{"compound": "Ti5B2As", "space_group": "No. 140", "method": "DFT (r2SCAN)", "Fermi-level density of states [per eV per atom]": 0.86}
{"compound": "CrNdB4", "space_group": "No. 55", "system": "temperature: 300", "method": "Boltzmann equation in PET-OMat, on a structure that the potential relaxed and DFT didn't", "mean relative phonon linewidth at 300 K (BTE, machine-learning potential) [%]": 0.60, "relative weight of the Wigner coherence term in κ_lat at 300 K (BTE with an ML interatomic potential) [%]": 0.82, "Γ_4ph/Γ_total of heat-carrying modes (300 K, BTE, ML potential) [%]": 1.3, "phonon MFP at 50% of cumulative κL at 300 K from the Boltzmann transport equation with an MLIP [nm]": 287.2}
{"compound": "Mg2Co2H", "space_group": "P4/mmm", "method": "DFT (r2SCAN)", "largest atom-resolved magnetic moment [Bohr magnetons]": 1.42, "spontaneous magnetization [T]": 0.00, "modulus of the electron spin polarization P(EF) [%]": 0.00, "min(E_non-FM) − EFM [meV per magnetic atom]": -9}
{"compound": "Pt7Ca10Si3", "space_group": "No. 193", "method": "DFT (r2SCAN)", "number of interstitial electrons per formula unit": 0.03}
{"compound": "Nb4Sr5O15", "space_group": "No. 165", "method": "G0W0 with spin-orbit coupling", "theoretical band gap Eg [eV]": 4.8, "experimental value": "band gap 4.04 eV (powder, diffuse reflectance onset)"}
{"compound": "ZnPb2O2I2", "space_group": "No. 12", "method": "rVV10", "average electron effective mass [m0]": 0.43}
{"compound": "Na3H5Se4O16", "space_group": "No. 2", "system": "positive charge carriers (holes)", "method": "HSE06 with spin–orbit coupling", "remark": "The holes are so heavy that they may hop rather than move in bands, which the calculation assumes", "peak τ-scaled power factor σS²/τ at 300 K [×10¹⁰ W/(m K² s)]": 4.9, "peak τ-scaled power factor σS²/τ at 600 K [×10¹⁰ W/(m K² s)]": 4.9}
{"compound": "gallium monochloride (GaCl)", "space_group": "No. 63", "system": "uniaxial strain ε = -0.8% along [001]", "method": "rVV10", "lowest optical-branch frequency at the BZ center (negative for an imaginary mode) [cm-1]": 45.22}
{"compound": "Co2K3H9", "space_group": "No. 194", "method": "r²SCAN shifted to the HSE06 gap", "real part of the refractive index at 589 nm with the electric field perpendicular to c": 1.67, "c-axis refractive index at 589 nm": 1.79}
{"compound": "K2TiS3", "space_group": "Cmcm", "system": "(112) surface", "method": "r²SCAN+rVV10", "surface energy γ [J/m^2]": 0.4}
{"compound": "C10H10MnN4O10", "space_group": "No. 14", "method": "r²SCAN+rVV10", "principal EFG component Vzz at the Mn site [×10²¹ V/m²]": -3.93, "EFG asymmetry parameter η at the Mn site": 0.65, "magnitude of e²qQ/h at the Mn site [MHz]": 31.3, "highest NQR transition frequency for Mn [MHz]": 8.78}
{"compound": "Ti4PbCa3O12", "space_group": "No. 6", "method": "hybrid DFT (HSE06)", "theoretical band gap Eg [eV]": 3.0}
{"compound": "Ir2Si", "space_group": "No. 225", "method": "DFT (r2SCAN)", "theoretical band gap Eg [eV]": 0.0}
{"compound": "Co2P3O10", "space_group": "P-1", "method": "hybrid DFT (HSE06)", "theoretical band gap Eg [eV]": 1.4}
{"compound": "Ga2Si2O7", "space_group": "P21/c", "method": "SevenNet-l3i5 (machine-learned potential)", "formation energy per atom [eV atom⁻¹]": -2.3}
{"compound": "ZrOTe", "space_group": "P4/nmm", "method": "hybrid DFT (HSE06)", "high-frequency dielectric constant": 9.66, "real part of the refractive index": 3.11, "birefringence": 0.694, "reflectivity below the band gap": 0.263, "electronic contribution to the polarizability [Å³ per formula unit]": 10.6}